Calculated properties

- CeNiF6 (Fm-3m): hybrid DFT (HSE06) calculated band gap 3.20 eV
- Ca4Rh7Sn6 (Im-3m): DFT (r2SCAN) calculated band gap 0.00 eV
- KTlBa2Br6 (R3): sX-LDA calculated band gap 4.74 eV
- palladium disulfide (P21/c): hybrid DFT (HSE06) calculated band gap 1.49 eV; vs measured: PdS2 (Pbca): band gap 0.7 eV
- Ni6InBi (P4/mmm): hybrid DFT (HSE06) calculated band gap 0.00 eV
- Zr2Mn3Ni (R-3m): DFT (r2SCAN) calculated band gap 0.00 eV
- anti-K2NiF4-type Ca4P2O: HSE06+D3 calculated band gap 1.99 eV
- bismuth telluride (C2/m): hybrid DFT (HSE06) calculated band gap 0.54 eV; vs measured: Bi2Te3 (rhombohedral): band gap 0.15 eV (approximate)
- scheelite lanthanum niobate, +1.6% biaxial strain in (001), no Poisson relaxation: HISS calculated band gap 6.71 eV; vs measured: LaNbO4 (C2/c): optical gap 4.35 eV (from a fit that allows for excitons, at an unstated temperature, by diffuse reflectance, on a powder)
- Zr3N4 (Pnma): hybrid DFT (HSE06) calculated band gap 1.98 eV; vs measured: band gap 1.8 eV (optical absorption)
- InS (P-6m2), on the lattice of InSe: rVV10 calculated band gap 0.00 eV; vs measured: unstrained InS (orthorhombic, Pnnm): band gap 2.11 eV (single crystal, 10 K, optical absorption)
- LiAgGa2Te4 (I-4): r²SCAN+rVV10 calculated band gap 1.54 eV
- MgPd2Ag (P4/mmm): DFT (r2SCAN) calculated band gap 0.00 eV
- Al2BN2P (P3m1): DFT-LDA calculated band gap 0.00 eV
- LaYCu2Si2, (11-20)-oriented slab, ca. 8 Å thick, in the ordered crystal's own setting, outermost Cu sites occupied by Ni: hybrid DFT (HSE06) calculated band gap 0.00 eV
- LaPd8In2 (P-1): DFT (PBEsol) (remark: doubtful: it relaxed to a cell whose proportions differ from the given one's by over 8%) calculated band gap 0.00 eV
- LiGdNiPb (F-43m): hybrid DFT (HSE06) calculated band gap 0.44 eV
- CuTeCl6 (C2): hybrid DFT (HSE06) calculated band gap 2.06 eV
- RbCdPO4 (P21/m): hybrid DFT (HSE06) calculated band gap 4.82 eV
- cesium hexafluoronickelate(IV) (Fm-3m): hybrid DFT (HSE06) calculated band gap 4.79 eV
- CePtSi (I41md), under 4.5 GPa: OFR2 calculated band gap 0.00 eV; vs measured: CePtSi (I41md) at ambient pressure: band gap 0 eV (a metal, no gap)
- Ba5Y2Al2ZrO13 (P63/mmc): hybrid DFT (HSE06) calculated band gap 3.94 eV
- HfMo2N (Cmmm): hybrid DFT (HSE06) calculated band gap 0.00 eV
- Co2Pt, (110)-oriented slab, thickness ≈ 7 Å, indexed as {100} in the underlying cubic cell: DFT (r2SCAN) calculated band gap 0.00 eV
- La3NiInS7 (P63): DFT (r2SCAN) calculated band gap 1.70 eV
- (NO2)SbF6 (Cmmm): r²SCAN+rVV10 calculated band gap 4.30 eV
- sodium tin bromide (Cmc21): r²SCAN+rVV10 calculated band gap 2.58 eV
- CdSiS3 (R-3): vdW-DF-C09 calculated band gap 1.18 eV
- Co2MnSe4 (Fd-3m): DFT (r2SCAN) calculated band gap 0.75 eV
- Cd7ZnTe8 (F-43m): GW (G0W0@r²SCAN) calculated band gap 1.80 eV
- Cd3Sn2SeTe4 (I4mm), keeping the Pb3Sn2SeTe4 lattice: r²SCAN+SOC calculated band gap 0.00 eV
- Ti2V2O7 (P1): hybrid DFT (HSE06) calculated band gap 2.04 eV